Calculated properties

spinel Li2ZnCl4, hole-type charge carriers / HSE06 with spin–orbit coupling / S (300 K, doping 1e+18 cm⁻³) 714 uV/K / S (300 K, doping 1e+19 cm⁻³) 516 uV/K / S (300 K, doping 1e+20 cm⁻³) 320 uV/K / S (300 K, doping 1e+21 cm⁻³) 139 uV/K
Sr2Ag3In4Sn in P-4m2 / r²SCAN / N(EF) 0.38 per eV per atom
FeRe2O8 in No. 12 / HSE06 / calculated electronic band gap 2.0 eV
BiAuOTe in No. 129 / HSE06 / calculated minimum direct band gap 0.84 eV / calculated electronic band gap Eg with SOC included 0.33 eV / calculated direct gap Eg,dir with spin-orbit coupling included 0.36 eV
KAmSe4 in No. 125 / r2SCAN+rVV10 / one-dimensional rms displacement of K atoms at 0 K 0.065 Å / one-dimensional rms displacement of Am atoms at 0 K 0.033 Å / one-dimensional rms displacement of Se atoms at 0 K 0.045 Å
rock-salt TaC in Fm-3m, (110) surface, ending in half a plane of TaC over TaC / r²SCAN / E_vac − EF 3.8 eV; vs observed: TaC (Fm-3m): work function 3.93 eV (298 K)
Sr2Au4Ga3Sn in No. 115, Mössbauer hyperfine parameters of 119Sn / r²SCAN / Sn Mössbauer shift δ (w.r.t. CaSnO3 or SnO2) 1.96 mm/s / QS(Sn) 0.89 mm/s / principal EFG component Vzz at the Sn site -10.7 ×10²¹ V/m² / EFG asymmetry parameter η at the Sn site 0.00
AlTiNbO6 in No. 102, (110) facet, terminated by 3 O, with Al2Ti2Nb2O6 beneath / r²SCAN / γ_surf 0.9 J m⁻²
TlInNpBr6 in No. 102 / r2SCAN+U / principal EFG component Vzz at the Tl site -2.37 ×10²¹ V/m² / EFG asymmetry parameter η at the Tl site 0.71 / principal EFG component Vzz at the In site -1.48 ×10²¹ V/m² / EFG asymmetry parameter η at the In site 0.85 / abs(CQ) for In 27.6 MHz / max. NQR freq. (In) 4.31 MHz
GaAl3O6 in No. 148, (0001) facet, Ga-terminated, with 3 O beneath, from the bulk band edges / r²SCAN / surface ionisation energy 6.6 eV
AsSe in No. 36, at a pressure of 4.5 GPa / MN12-SX / calculated electronic band gap 0.0 eV; vs observed: AsSe (amorphous) at ambient pressure: optical gap 1.55 eV (298 K, glass; edge at 15% transmission, 0.178 cm thick (absorption about 8 cm-1), optical transmission)
Sr2Ru4GaGeAs2 in No. 38 / PBEsol (remark: doubtful: it relaxed to a cell whose proportions differ from the given one's by over 8%) / electronic DOS in a window of about ±0.4 eV centered on the Fermi energy 0.520 states/eV per atom / GH 57.19 GPa / Hill-averaged Young's modulus 142.5 GPa / highest Gamma-point phonon wavenumber of the calculated cell 282.2 cm⁻¹ / energy of mixing ΔE_mix (reference states: SrRu2GeAs and SrRu2GaAs, both in space group I4mm) -1.743 meV per atom / νH 0.246
KNi2In9 in P6/mmm / r²SCAN / reflectivity for light of wavelength 450 nm 68 % / reflectivity for light of wavelength 550 nm 66 % / reflectivity for light of wavelength 633 nm 69 % / reflectivity for light of wavelength 650 nm 69 %
spinel Ge3N4, -1.5% axial strain in the [111] direction / PBEsol / min. optical phonon freq. at Γ (imag. as negative) 148.9 cm⁻¹ / average high-frequency dielectric constant 6.847 / long-wavelength index of refraction (isotropic average) 2.617 / optical birefringence (extraordinary minus ordinary) -0.031; vs observed: unstrained Ge3N4 (Fd-3m): refractive index 2.4 (Brillouin scattering combined with laser ultrasonics)
MgBeSn2P4 in No. 82 / r²SCAN / electron density-of-states effective mass 0.51 m_e / effective density of states in the conduction band at 300 K 9e+18 cm⁻³ / energy offset of the second conduction band from the first 0.10 eV / hole eff. mass 0.49 m_e / density of states effective mass of holes 1.2 m_e / effective density of states in the valence band at 300 K 3.3e+19 cm⁻³
V4MnRu in No. 123 / r²SCAN / ρ × λ (worst axis) 42.9 ×10⁻¹⁶ Ω m²
CdZn4Te4S in No. 44, tellurium vacancy, Wyckoff position 4d (0, 0.1, 0.3) / HSE06 / (2+/0) level relative to the valence band maximum 0.84 eV / (2+/0) level's depth below the conduction band minimum 1.17 eV / (0/2−) level relative to the valence band maximum 1.66 eV / (0/2−) level's depth below the conduction band minimum 0.35 eV
Kurrol's salt (NaPO3) in No. 14 / r²SCAN / mean Na Bader volume 8.7 Å^3 / mean P Bader volume 2.9 Å^3 / mean O Bader volume 17.4 Å^3
CuBe2 in No. 227 / r²SCAN / phonon cutoff energy 110 meV
Co2Si3 in No. 116 / r²SCAN / a-axis lattice constant 5.344 Å / unit-cell parameter c 8.319 Å / crystal density 5.652 g/cm3 / ⟨dNN⟩ 2.223 Å
Ca3RhGa3Ge2 in No. 189 / r²SCAN / volume-specific absorption cross-section σ_abs/V of a small sphere in H₂O (400–700 nm) 16 μm²/μm³ / volume-specific absorption cross-section σ_abs/V of a small sphere in H₂O (700–1350 nm) 4.9 μm²/μm³
SbBO4 in No. 141 / r²SCAN / lattice vibrational free energy at 50 K 99 meV per atom / lattice vibrational free energy at 100 K 99 meV per atom / lattice vibrational free energy at 200 K 94 meV per atom / lattice vibrational free energy at 298 K 85 meV per atom / lattice vibrational free energy at 600 K 26 meV per atom / lattice vibrational free energy at 1000 K -103 meV per atom
Eu3FeO6 in No. 36 / r2SCAN+U / volume per atom 14 Å3/atom
Mg5S3Se2 in No. 119 / LDA / formation energy -1.4 eV atom⁻¹